At the r²SCAN level, the Ru-Mn-Ga compound Ru$_2$MnGa in No. 123 shows an energy above hull of 48 meV/atom, a cohesive energy of 4.95 eV/atom, a states at Fermi level of 0.62 per eV per atom, an unenhanced Sommerfeld coefficient of 5.88 mJ/(mol K²) and a density of 10.14 g/cm³. According to r²SCAN, the Co-Ir-Pt compound Co$_2$Ir$_3$Pt$_2$ in No. 65 has an energy above hull of 81 meV/atom, a cohesive energy of 6.02 eV/atom, a states at Fermi level of 0.91 per eV per atom, an unenhanced Sommerfeld coefficient of 15.05 mJ/(mol K²), a density of 18.54 g/cm³ and a formation energy with spin-orbit coupling of 0.004 eV/atom. At the r²SCAN level, the barium palladium arsenide BaPd$_2$As$_2$ in No. 129 shows an energy above hull of 16 meV/atom, a cohesive energy of 4.03 eV/atom, a states at Fermi level of 0.56 per eV per atom, an unenhanced Sommerfeld coefficient of 6.65 mJ/(mol K²) and a density of 7.85 g/cm³. As measured, BaPd2As2 (P4/mmm) has a Sommerfeld coefficient of 4.79 mJ/(mol K²) (from 0.45 to 5 K, from the heat capacity, on a single crystal). At the r²SCAN level, the Ba-Zr-Zn compound BaZrZn$_4$ in No. 191 shows an energy above hull of 0.0 meV/atom, a cohesive energy of 2.58 eV/atom, a states at Fermi level of 0.56 per eV per atom, an unenhanced Sommerfeld coefficient of 7.86 mJ/(mol K²) and a density of 6.11 g/cm³.